DFT results

Compound & Space group & System & observed & Functional & Remark & Result \\
\hline
ThPtAs & P3m1 & - & - & r2SCAN meta-GGA & - & volume 21.8 Å³ per atom \\
ZnS & P63mc & -0.5% uniaxial strain parallel to [1-100] & unstrained ZnS (16-layer polytype, P63mc): volume 19.78 Å³/atom (diffraction) & r2SCAN+D3(BJ)-ATM & - & volume 19.3 Å³ per atom \\
CuMg(SO4)2 & P21/c & - & - & r2SCAN meta-GGA & - & bulk modulus 66 GPa \\
Sc2ZrNiAu2Al3 & Amm2 & - & - & r2SCAN meta-GGA & - & elastic constant (C44) 52.9 GPa; elastic constant (C55) 84.2 GPa; elastic constant (C66) 86.4 GPa \\
B5N3PAs & Imm2 & (100) in-plane biaxial strain of +3% & - & r2SCAN meta-GGA & without LO-TO splitting & highest zone-center phonon 997 cm⁻¹ \\
LiBaP & P63/mmc & holes & - & r2SCAN + spin-orbit coupling & - & highest power factor over relaxation time (with a coefficient of at least 100 microvolt per K, 300 K) 6.9 ×10¹⁰ W/(m K² s) \\
RhBe2 & I4/mmm & - & RhBe2 (phase not stated): density 6.775 g/cm³ (X-ray density) & r2SCAN meta-GGA & - & density 6.79 g/cm³; energy above competing phases 53 meV/atom; cohesive energy 4.88 eV/atom; states at Fermi level 0.19 per eV per atom \\
(11-1) CuGaTeS surface & Cc & outermost layer Te, subsurface Ga, from the bulk band edges & - & r2SCAN meta-GGA & - & surface ionization energy 4.84 eV \\
YGa2 & P6/mmm & - & - & r2SCAN meta-GGA & - & plasma frequency 4.78 eV; rms Fermi velocity 7.03 ×10⁵ m/s; resistivity times mean free path 15.7 ×10⁻¹⁶ Ω m²; lowest plasma frequency 4.18 eV; highest plasma frequency 5.05 eV; resistivity times mean free path along best axis 14.5 ×10⁻¹⁶ Ω m² \\
wollastonite (CaSiO3) & P-1 & conduction electrons & - & HSE06 + spin-orbit coupling & - & Seebeck coefficient at 600 K (doping 1e+18 per cm³) -492 μV/K; Seebeck coefficient at 600 K (doping 1e+19 per cm³) -296 μV/K; Seebeck coefficient at 600 K (doping 1e+20 per cm³) -122 μV/K \\
C10H8CdN6S2 & Cmce & - & - & HSE06 hybrid DFT & - & computed least direct gap 3.21 eV; computed band gap with spin-orbit coupling 3.15 eV \\
La6InBi2Te3 & C2/m & - & - & r2SCAN+rVV10 & - & mean Bader charge (La) 1.51 e; mean Bader charge (In) -1.72 e; mean Bader charge (Bi) -1.60 e; mean Bader charge (Te) -1.38 e \\